Calculated properties

According to PBEsol, omega-titanium (8 GPa) has a volume per atom of 16 Å³ per atom. In experiments on Ti (P63/mmc) at ambient pressure, the volume is 17.64 Å³/atom (diffraction).

According to PBE, hexagonal close-packed lutecium has a volume per atom of 29 Å³ per atom. In the lab, Lu (P63/mmc) shows a volume of 29.69 Å³/atom (diffraction).

At the r2SCAN level, Lu2Ni2Bi in Cmmm shows a volume per atom of 20 Å³ per atom.

At the PBE level, ordered AlP0.5As0.5 in P-4m2 shows a volume per atom of 22 Å³ per atom.

According to r2SCAN, Mg2InB3 in P-3m1 has a volume per atom of 13 Å³ per atom.

At the GFN1-xTB (tight binding) level, white tin (elemental tin) (-2.4% biaxial strain parallel to (001)) shows a volume per atom of 21 Å³ per atom. In the lab, unstrained Sn (I41/amd) shows a volume of 27.06 Å³/atom (298 K, diffraction).

At the r2SCAN level, LiScAl2 in F-43m shows a volume per atom of 17 Å³ per atom.

At the r²SCAN+U level, Bi2MoO6 in Pca2_1 shows a volume per atom of 14 Å³ per atom. When Bi2MoO6 (Pca21) is measured, the volume is 13.59 Å³/atom (diffraction).

At the Stillinger-Weber (force field) level, wurtzite cadmium monosulfide (4.5 GPa) shows a volume per atom of 23 Å³ per atom. In the lab, CdS (P63mc) at ambient pressure shows a volume of 25.12 Å³/atom (diffraction).

According to HSE06+D3, Swarts reagent (SbF3) in Imm2 has a volume per atom of 16 Å³ per atom. In the lab, SbF3 (Ama2) shows a volume of 16.76 Å³/atom (diffraction).

At the PBE level, hexagonal Ni2In in P6_3/mmc shows a volume per atom of 14 Å³ per atom. Measurements on it find a volume of 12.97 Å³/atom (diffraction).

At the PBE level, Y3Mg3FeSb2 in P-62m shows a volume per atom of 24 Å³ per atom.

According to PBEsol, spinel cadmium aluminum oxide has a volume per atom of 11 Å³ per atom.

At the PBE level, lithium hydroselenide (LiHSe) in P6_3/m shows a volume per atom of 21 Å³ per atom.

At the r2SCAN level, Ca3Tl8O4 in P-3m1 shows a volume per atom of 22 Å³ per atom.

According to r2SCAN, Zr2TiNbAl2 in P-6m2 has a volume per atom of 19 Å³ per atom.